Calculated properties

With r2SCAN+rVV10, we obtain for a (0001)-oriented CsK2Ag3As2 surface (R-3m) a specific surface energy of 0.37 J/m². Calculations on a random substitutional alloy of (Ga0.625Sb0.375)2O3 (C2/m) with HSE06 hybrid DFT (remark: The cell didn't keep the structure that is given, since its atoms moved up to 1.7 Å from their sites, so its values are those of a distorted form) yield a calculated SOC-corrected band gap of 3.16 eV. With r2SCAN+rVV10, we obtain for C10H10O5Pb (P-1) a V/N of 9.6 Å³ per atom. With r2SCAN+rVV10, we obtain for non-crystalline GeAsPSe (atomic ratio Ge:As:P:Se = 16:18:7:59) (remark: a learned potential made the glass) a specific heat capacity in the harmonic approximation at 100 K of 0.221 J/g·K, a specific heat capacity in the harmonic approximation at 150 K of 0.269 J/g·K, a specific heat capacity in the harmonic approximation at 200 K of 0.294 J/g·K, a specific heat capacity in the harmonic approximation at 250 K of 0.308 J/g·K, a specific heat capacity in the harmonic approximation at room temperature of 0.317 J/g·K and a specific heat capacity in the harmonic approximation at 400 K of 0.325 J/g·K. Calculations on Sc2YAl2N5 (R3m) with HSE06 hybrid DFT yield a θD^el of 826.4 K. Calculations on FrRuF6 (R-3m) with r2SCAN meta-GGA (remark: doubtful) yield an average electron effective mass of 5.76 m_0. With r2SCAN meta-GGA, we obtain for thorium oxide sulfide (P4/nmm) a dimensionless Fröhlich coupling strength for electrons of 1.30, a binding energy of the electron polaron of 68 meV, a polaron effective mass m*p (electron) of 0.65 m_0, a hole polaron coupling constant (Froehlich alpha) of 1.61, a polaron binding energy for holes of 84 meV and a m* (hole polaron) of 1.1 m_0. With PET-OMat-S (machine-learned potential), we obtain for TiVO4 (I-4m2) (biaxially strained by -1.5% in the (001) plane) a V/N of 11.5 Å³ per atom. With r2SCAN+U, we obtain for Sr2Fe(PO4)3 (C2/c) a stiffness coefficient c11 of 116 GPa, a stiffness coefficient c12 of 42.3 GPa, a stiffness coefficient c13 of 23.6 GPa, a stiffness coefficient c22 of 124 GPa, a stiffness coefficient c23 of 49.0 GPa and a stiffness coefficient c33 of 140 GPa. With r2SCAN+rVV10, we obtain for C20H14O2 (P-1) a mean C Bader volume of 10.2 Å^3, a mean H Bader volume of 5.8 Å^3 and a mean O Bader volume of 14.9 Å^3. Calculations on a (0001)-oriented Hf4AsN4Cl2 surface (R-3m) with r2SCAN+rVV10 yield a specific surface energy of 0.14 J/m². Calculations on MgHfCoRh (F-43m) with r2SCAN meta-GGA yield an average partial charge on magnesium by Bader partitioning of 1.58 e, an average partial charge on hafnium by Bader partitioning of 1.48 e, an average partial charge on cobalt by Bader partitioning of -1.05 e and an average partial charge on rhodium by Bader partitioning of -2.02 e. Calculations on Ti6Fe5Ru (Immm) with r2SCAN meta-GGA yield a stiffness coefficient c11 of 355 GPa, a stiffness coefficient c12 of 102 GPa, a stiffness coefficient c13 of 171 GPa, a stiffness coefficient c22 of 426 GPa, a stiffness coefficient c23 of 102 GPa and a stiffness coefficient c33 of 355 GPa. With r2SCAN meta-GGA, we obtain for iridium-193 Mössbauer spectra of Ca2RhIrGe4 (Amm2) an Ir Mössbauer isomer shift with respect to iridium metal of 0.26 mm/s. Calculations on a random substitutional alloy of In0.933Ru0.067Sb (F-43m) with r2SCAN+rVV10 yield an alloy formation energy relative to the end members of 18.8 meV/atom, a solid-solution interaction parameter W of 0.604 eV per shared site, a net spin magnetization of 0.00 Bohr magnetons per atom, a crystal density of 5.77 g/cm^3 and a relative volume of mixing ΔV_mix/V_Vegard of -0.1 %. With r2SCAN+rVV10 with HSE06 band edges, we obtain for Cs vacancy in CsTmZnTe3 (Cmcm) (in the growth that favours it most) a formation energy E_f of the defect with charge 0 for a Fermi level at the top of the valence band of 1.03 eV and a formation energy E_f of the defect with charge -1 for a Fermi level at the top of the valence band of 1.07 eV. With r2SCAN meta-GGA, we obtain for MgHfB4 (P6/mmm) a V/N of 9.8 Å³ per atom. With r2SCAN meta-GGA, we obtain for C_Ge or C_Si at the Si0.5Ge0.5/Si(001) interface (1.69×10¹⁴ atoms/cm²) (remark: the alloy is an ordered stand-in) a segregation energy relative to bulk silicon of -0.05 eV, an interfacial segregation energy relative to bulk Si0.5Ge0.5 of -0.21 eV, an energy to move the dopant from the silicon interior to the Si0.5Ge0.5 interior of 0.17 eV and a change in the band offsets of Si0.5Ge0.5 relative to Si of 0.00 eV. Calculations on a neutral Ga vacancy in 2H-copper(I) gallium oxide (gallium-rich environment) with r2SCAN meta-GGA yield an unrelaxed defect formation energy of 7.80 eV. Calculations on Ba2AgZn6Al (C2/m) with r2SCAN meta-GGA yield a Fermi-level DOS projected onto Ba 5d orbitals (per eV per Ba atom) of 0.84, a Fermi-level DOS projected onto Ag 4d orbitals (per eV per Ag atom) of 0.039, a Fermi-level DOS projected onto Zn 3d orbitals (per eV per Zn atom) of 0.007 and a Fermi-level DOS projected onto Al 3p orbitals (per eV per Al atom) of 0.39. Calculations on Cs3Ge2Cl9 (P3m1) with r2SCAN+rVV10 shifted to the HSE06 gap yield a calculated energy difference ΔE (absorption onset minus band gap) of 0.18 eV, a direct absorption edge (α = 10 μm⁻¹) of 2.50 eV, a 589 nm absorption coefficient due to k-conserving transitions of 0.00 per μm and an ideal PCE at 0.5 μm absorber thickness (direct transitions only) of 10.4 %. Calculations on La6C2SnSb (Fm-3m) with mBEEF yield a formation energy per atom of -0.64 eV atom⁻¹. With r2SCAN meta-GGA, we obtain for Chevrel phase HoMo6Se8 (remark: 4f levels left out) a calculated bandgap energy of 0.00 eV. In experiments on it, the band gap is 0 eV (a metal, no gap). Calculations on CaHfCl6 (R-3) with SCAN+rVV10 yield a V/N of 25.8 Å³ per atom.